According to r2SCAN+rVV10, an orthorhombic K2CuP(100) slab in Cmcm has a surface ionization energy of 1.56 eV.
At the r²SCAN level, tetragonal Y2Pd3ZnGe4 in P-4m2 shows a formation energy of -0.74 eV per atom.
At the r²SCAN level, CoGeON in P4/mmm (remark: has imaginary modes) shows a most imaginary phonon frequency of -371 cm-1 and a highest phonon frequency of 453 cm-1.
At the r2SCAN+rVV10 level, monoclinic AgPuI4 in P2/m shows an exfoliation energy of 12.6 meV/Å², an exfoliation energy of 69 meV/atom, a layer ionisation energy of 5.97 eV and a layer electron affinity of 5.04 eV.
According to r²SCAN, PtSn4 in Ccce has a vibrational free energy (50 K) of 18 meV/atom, a vibrational free energy (100 K) of 11 meV/atom, a vibrational free energy (200 K) of -18 meV/atom, a vibrational free energy (298 K) of -59 meV/atom, a vibrational free energy (600 K) of -228 meV/atom and a vibrational free energy (1000 K) of -513 meV/atom.
At the HSE level, Y5Ti3N8 in R-3m (-0.8% uniaxial strain along [1-100]) shows a volume of 12.2 Å³ per atom.
According to PBE0, stishovite (SiO2) has a theoretical widest gap near the Fermi level of 8.533 eV and a theoretical gap between filled and empty levels of 8.533 eV. Measurements on it find an optical gap of 8.75 eV (single crystal, 290 K, optical absorption threshold).
According to r2SCAN+DMFT at 600 K with a fixed double counting, MnNbMo6S16 in P-6m2 (double counting: fixed, bands: r2scan, kelvin: 600) has a magnetic ions' share of the states at the poorer edge of the gap by DMFT, taken as 0 if there is no gap or a wide band sets it of 0.00 %.
According to r²SCAN, a cubic Ru2HfGa(111) slab in Fm-3m has a surface energy of 2.51 J/m².
At the r²SCAN level, an orthorhombic Ga2S3(110) slab in Imm2 (S termination above Ga, from the bulk band edges) shows a surface ionization energy of 6.31 eV.
According to r²SCAN, monoclinic Ba2Rh2In in C2/c has a resistivity times mean free path along worst axis of 46.6 ×10⁻¹⁶ Ω m².
At the r²SCAN level, tetragonal Sc3SnO in P4/mbm shows a field gradient Vzz (Sn) of 9.35 ×10²¹ V/m², a field gradient's asymmetry (Sn) of 0.68, a field gradient Vzz (O) of 2.33 ×10²¹ V/m², a field gradient's asymmetry (O) of 0.00, a quadrupole coupling size (O) of 1.44 MHz and a highest NQR line (O) of 0.433 MHz.
At the r2SCAN+U level, cubic Fr2NaPuI6 in Fm-3m shows a field gradient Vzz (Fr) of -0.07 ×10²¹ V/m², a field gradient's asymmetry (Fr) of 0.00, a field gradient Vzz (Na) of -0.065 ×10²¹ V/m², a field gradient's asymmetry (Na) of 0.00, a quadrupole coupling size (Na) of 0.164 MHz and a highest NQR line (Na) of 0.082 MHz.
According to r²SCAN, Ba3ZnTe2O9 in P-3m1 has a field gradient Vzz (Zn) of 0.49 ×10²¹ V/m², a field gradient's asymmetry (Zn) of 0.00, a quadrupole coupling size (Zn) of 1.45 MHz, a highest NQR line (Zn) of 0.435 MHz, a field gradient Vzz (Te) of -8.10 ×10²¹ V/m² and a field gradient's asymmetry (Te) of 0.00.
According to r²SCAN, an orthorhombic BaCdS2(001) slab in Pnma has a surface energy of 0.54 J/m².
At the r²SCAN level, monoclinic K2Mg(NH2)4 in P21/c shows a mean Bader basin volume (K) of 20.5 Å³, a mean Bader basin volume (Mg) of 5.6 Å³, a mean Bader basin volume (N) of 20.4 Å³ and a mean Bader basin volume (H) of 4.7 Å³.
According to r²SCAN, the (001) surface of Mo9O26 in P2/c (ending in O over O and MoO and, on the other side, ending in O over MoO and O) has a mean surface energy of 0.94 J/m² and a mean tensile surface stress averaged over directions of 0.0 N/m.
According to r2SCAN+rVV10, tetragonal ordered LiGa0.5Al0.5Te2 in I-4 has a density of 4.36 g/cm³, an energy above competing phases of 1 meV/atom and a cohesive energy of 3.27 eV/atom.
According to r²SCAN, tetragonal Ti5AlPb2 in I4/mcm has a formation energy of -0.24 eV per atom.
According to r2SCAN+SOC, electrons in tetragonal SrO2 in I4/mmm has a Seebeck coefficient at 300 K (doping 1e+18 per cm³) of -450 μV/K, a Seebeck coefficient at 300 K (doping 1e+19 per cm³) of -256 μV/K, a Seebeck coefficient at 300 K (doping 1e+20 per cm³) of -96 μV/K and a Seebeck coefficient at 300 K (doping 1e+21 per cm³) of -92 μV/K.
According to r2SCAN+U shifted to the HSE06 gap, CrVO4-type FePO4 has an onset of direct absorption at 1 per μm of 3.56 eV, a theoretical onset above band gap of 0.17 eV, an onset of direct absorption at 10 per μm of 3.75 eV, a direct absorption at 589 nm of 0.00 per μm and an efficiency of an ideal solar cell 0.5 μm thick by direct absorption of 1.0 %.
According to BEEF-vdW, the neutral point defect V_Ti (site 1 of 2) in hexagonal Ti4GeC2P in P-6m2 (32-atom cell, from the pure elements) (remark: doubtful: it includes the strain energy of another functional's geometry) has a formation energy of 5.40 eV.
At the r2SCAN+U level, orthorhombic K2NaMnO4 in Fddd shows an electron mass (along b) of 16 m_e, an electron mass (along a) of 16 m_e and an electron mass (along c) of 21 m_e.
According to r2SCAN shifted to the HSE06 gap, monoclinic Mg3HfZr2N6 in C2/m has a refractive index at 589 nm (at 36° from c) of 2.68, a refractive index at 589 nm (along b) of 2.92 and a refractive index at 589 nm (at 48° from a) of 2.93.